Computed values

Sr3MgPdO6 in R-3c was studied in r2SCAN, where its mean on-site force constant Φ$_{ii}$ of Sr equals 128 N/m, its mean on-site force constant Φ$_{ii}$ of Mg equals 137 N/m, its mean on-site force constant Φ$_{ii}$ of Pd equals 634 N/m and its mean on-site force constant Φ$_{ii}$ of O equals 166 N/m.
Experiment gives WSe2 (P63/mmc) a thermal conductivity of 40 W/(m K) (in the basal plane, 295 K, time-domain thermoreflectance). 2H-tungsten(IV) selenide in P6$_3$/mmc was studied in Boltzmann equation in r2SCAN+D4, where its relative coherence contribution to the lattice thermal conductivity at 300 K (BTE, r2SCAN) equals 0.09 %, its mean phonon thermal conductivity κ$_{ph}$ at 300 K calculated using r2SCAN with van der Waals corrections equals 38.8 W m-1 K-1, its average phonon broadening relative to mode frequency at 300 K from the BTE with the r2SCAN functional equals 0.22 %, its lattice thermal conductivity along the least conductive direction at 300 K (BTE, r2SCAN) equals 2.24 W m-1 K-1 and its κ$_{ph}$ anisotropy ratio (max/min, 300 K, r2SCAN-BTE) equals 25.54.
Within r2SCAN, HfNb3Mn8 in Cm is found to have a mean Bader effective charge Q$_B$ of Hf of 1.27 e, a mean Bader effective charge Q$_B$ of Nb of 0.56 e and a mean Bader effective charge Q$_B$ of Mn of -0.37 e.
Cu$_2$ZnGeTe$_3$S in Cm was studied in r2SCAN+rVV10, where its modulus of rigidity (G) equals 28 GPa and its Young's modulus (Y) equals 74 GPa.
TlLaSnBr6 in P-31c was studied in r2SCAN+rVV10 shifted to the HSE06 gap, where its n$_{⊥c}$ (λ = 589 nm) equals 2.10 and its refractive index n$_c$ at 589 nm equals 2.04.
Ta5W in C2/m was studied in r2SCAN, where its ω$_p$ equals 7.06 eV, its v$_F$,rms equals 5.75 ×10⁵ m/s, its figure of merit ρ$_{0λ}$ equals 5.88 ×10⁻¹⁶ Ω m², its ħω_p,min equals 5.74 eV, its ħω_p (max) equals 7.83 eV and its ρ × λ (best axis) equals 4.64 ×10⁻¹⁶ Ω m².
Within r2SCAN, palladium bismuth antimonide (Pd$_3$BiSb) in C2/m is found to have a 4d-projected local density of states at the Fermi level per eV per palladium atom of 0.27, a 6s-projected local density of states at the Fermi level per eV per bismuth atom of 0.036, a 6p-projected local density of states at the Fermi level per eV per bismuth atom of 0.50, a 5s-projected local density of states at the Fermi level per eV per antimony atom of 0.082 and a 5p-projected local density of states at the Fermi level per eV per antimony atom of 0.33.
Gd2YMg3Pd2Au in Amm2 was studied in r2SCAN, where its average QTAIM atomic volume of Gd equals 20.1 Å3, its average QTAIM atomic volume of Y equals 17.5 Å3, its average QTAIM atomic volume of Mg equals 8.1 Å3, its average QTAIM atomic volume of Pd equals 37.1 Å3 and its average QTAIM atomic volume of Au equals 43.5 Å3.
Within r2SCAN, zirconium titanium palladium phosphide (ZrTi$_2$Pd$_4$P$_4$) in Pm is found to have a real dielectric function ε$_1$(633 nm) of 4.6 and an optical dielectric constant (imaginary part, 633 nm) of 22.
Within r2SCAN, cesium calcium fluoride (Cs$_2$CaF$_4$) in I4/mmm (remark: without LO-TO splitting) is found to have a highest optical phonon frequency at Γ of 392 cm-1.
Within r2SCAN+rVV10, lead tin sulfide (PbSnS$_3$) in Pnma (at 300 K) is found to have a lattice heat conductivity of 1.7 W m-1 K-1, a lattice thermal conductivity without isotope scattering of 1.7 W m-1 K-1, a lattice thermal conductivity κ$_L$ for 100 nm grains of 1.3 W m-1 K-1, a lattice thermal diffusivity of 1.1 mm²/s, a constant-volume heat capacity of 1.63 MJ/(m³ K) and a heat-capacity-weighted anharmonic phonon linewidth as a percentage of frequency of 2.7.
Within r2SCAN+rVV10, K3BrCl2 in P-3m1 is found to have a splitting of the top two valence bands of 0.00 eV.
SnInPSe in P3m1 was studied in r2SCAN+rVV10, where its volume per atom equals 28 A^3/atom.
NbTa$_2$Ge$_2$Si$_4$ in C222 was studied in AM05, where its D(E) averaged from about 0.2 eV below to about 0.2 eV above E$_F$ equals 0.366 states/eV per atom.
the Pd-Au-Ag-Sn compound Pd$_2$AuAgSn$_4$ in P$\bar{3}$m1 (+1.5% uniaxial strain along [0001]) was studied in r2SCAN, where its volume per atom equals 22 A^3/atom.
Within r2SCAN, cobalt gold selenide (CoAuSe$_2$) in P6$_3$/mmc is found to have a reflectivity (450 nm) of 38 %, a reflectivity (550 nm) of 41 %, a reflectivity (633 nm) of 45 % and a reflectivity (650 nm) of 45 %.